First-principles data

Q: What does r2SCAN give for Cs3ScNb2O8 (P-3m1)?
A: The bulk modulus K is 52 GPa.

Experimentally, Ga2MnSe4 (I-4) has a bulk modulus of 44 GPa (low-pressure tetragonal phase, high-pressure X-ray diffraction).
Task: estimate the r2SCAN result for defect chalcopyrite Ga2MnSe4.
Answer: bulk modulus K 39 GPa

As measured, CsPbBr3 (Pnma) has a bulk modulus of 17.5 GPa (orthorhombic perovskite, 300 K, high-pressure synchrotron powder XRD).
Q: What does HSE06+D3 give for orthorhombic CsPbBr3 (Pnma)?
A: The bulk modulus K is 19 GPa.

Q: What does r2SCAN give for Ba2Mg3Zn (R-3m)?
A: The bulk modulus K is 24 GPa.

Q: What does r2SCAN give for AgBaTeF (P4/nmm, no. 129)?
A: The bulk modulus K is 46 GPa.

Task: estimate the PET-MAD-S 1.6 (machine-learned potential) result for Al6VHf (P4/mmm, no. 123).
Answer: bulk modulus K 118 GPa

Q: What does r2SCAN give for GaFe2ScC (Cmcm, no. 63)?
A: The bulk modulus K is 135 GPa.

In experiments on Ar (Fm-3m), the bulk modulus is 2.7 GPa (fcc, low temperature).
Task: estimate the HSE06+D3 result for fcc Ar (Fm-3m) (remark: doubtful: the result may have an error that comes from the set-up or the analysis).
Answer: bulk modulus K 4 GPa

Q: What does PBEsol give for Y3Ca3P3Te2S (Cm, no. 8)?
A: The bulk modulus K is 62 GPa.

Task: estimate the PBEsol result for NiCo2Ge2 (P3m1).
Answer: bulk modulus K 193 GPa

Q: What does r2SCAN give for orthorhombic SnPd?
A: The bulk modulus K is 108 GPa.

Q: What does r2SCAN give for Sr2BN2F (Pnma, no. 62)?
A: The bulk modulus K is 73 GPa.

Task: estimate the SevenNet-l3i5 (machine-learned potential) result for Cu2BaSiTe3Se (Cm, no. 8).
Answer: bulk modulus K 27 GPa

Q: What does r2SCAN give for Rh3Ru3Ta2 (Pmmm, no. 47)?
A: The bulk modulus K is 292 GPa.

Q: What does MACE-MPA-0 (machine-learned potential) give for In4SiO8 (C2/m)?
A: The bulk modulus K is 97 GPa.

Q: What does r2SCAN give for Cd2Ag4Gd3 (I4/mmm, no. 139)?
A: The bulk modulus K is 71 GPa.

Q: What does r2SCAN give for RuSrSbO6 (P312, no. 149)?
A: The bulk modulus K is 103 GPa.

Task: estimate the r2SCAN result for BeTl2F4 (Pnma, no. 62).
Answer: bulk modulus K 33 GPa

Q: What does r2SCAN give for YSc2N (R-3m)?
A: The bulk modulus K is 77 GPa.

Task: estimate the r²SCAN+rVV10 result for K2Cs4SbAs (P-6m2, no. 187).
Answer: bulk modulus K 13 GPa

Task: estimate the MACE-MPA-0 (machine-learned potential) result for Be2SrP2 (I4/mmm, no. 139).
Answer: bulk modulus K 66 GPa

Q: What does r2SCAN give for NbNa2RbO4 (I-42m, no. 121)?
A: The bulk modulus K is 43 GPa.

Task: estimate the r2SCAN result for Nd2Ce2O7 (Cmcm, no. 63).
Answer: bulk modulus K 155 GPa

Q: What does r2SCAN give for GaPtCa2O6 (P21/c, no. 14)?
A: The bulk modulus K is 180 GPa.